Computed values

Ag3Mg2TaO6 in C2/m
functional: r2SCAN
formation energy: -2.0 eV atom⁻¹

SrScPt2 in P4/mmm
functional: r2SCAN
formation energy: -1.1 eV atom⁻¹

Ta2NbWC3 in R3m
functional: OFR2
remark: doubtful: it includes the strain energy of another functional's geometry
formation energy: -0.5 eV atom⁻¹

Al4GeC4 in P63mc
functional: r2SCAN
formation energy: 0.1 eV atom⁻¹

IrSiP in Pmn21
functional: r2SCAN
formation energy: -0.6 eV atom⁻¹

MgHfF6 in R-3
functional: RPA@r2SCAN
remark: doubtful: it includes the strain energy of another functional's geometry
formation energy: -3.9 eV atom⁻¹

Sc2InN3 in P21/m
functional: PBEsol
formation energy: -1.3 eV atom⁻¹

TiTa5Mo4 in P4/mmm
functional: r2SCAN
formation energy: -0.1 eV atom⁻¹

SrInF5 in C2/c
functional: r2SCAN
formation energy: -3.4 eV atom⁻¹

La2(C4O4)(SO4)2·4H2O in P21/c
functional: r2SCAN+rVV10
formation energy: -1.6 eV atom⁻¹

Rb3Np2O5F2 in I4/mmm
functional: r2SCAN
formation energy: -3.1 eV atom⁻¹

Sr2Mg3Zn4 in Cmce
functional: r2SCAN
formation energy: -0.1 eV atom⁻¹

Hg4Sn3PbS4 in P3m1
functional: r2SCAN
remark: doubtful: it relaxed to a cell whose proportions differ from the given one's by over 8%
formation energy: -0.3 eV atom⁻¹

ordered Hf2In2.5Al0.5 in P4/m
functional: r2SCAN+rVV10
formation energy: -0.3 eV atom⁻¹

LaIrGa2Al4 in P4/mmm
functional: r2SCAN
formation energy: -0.7 eV atom⁻¹

Zr5TiN6 in C2/m
functional: PBEsol
formation energy: -1.9 eV atom⁻¹

Y3Ag2In9 in Immm
functional: r2SCAN
formation energy: -0.4 eV atom⁻¹

Pb3Sn3Se4Te2 in C2/m
functional: r2SCAN
formation energy: -0.5 eV atom⁻¹

LiTl2HgCl5 in Cmc21
functional: r2SCAN+rVV10
formation energy: -1.3 eV atom⁻¹

Zr4CoGe in P4/mcc
functional: r2SCAN
formation energy: -0.4 eV atom⁻¹

Y5In in P4/mmm
functional: r2SCAN
formation energy: -0.2 eV atom⁻¹

K3Np2TiS6 in C2/m
functional: r2SCAN
formation energy: -1.8 eV atom⁻¹

SnSb2O3Br2 in P21/m
functional: r2SCAN+rVV10
formation energy: -1.2 eV atom⁻¹

ZrIn2 in I41/amd
functional: r2SCAN
formation energy: -0.4 eV atom⁻¹
experiment: formation enthalpy -114.6 kJ/mol (298 K, drop solution calorimetry in liquid aluminium)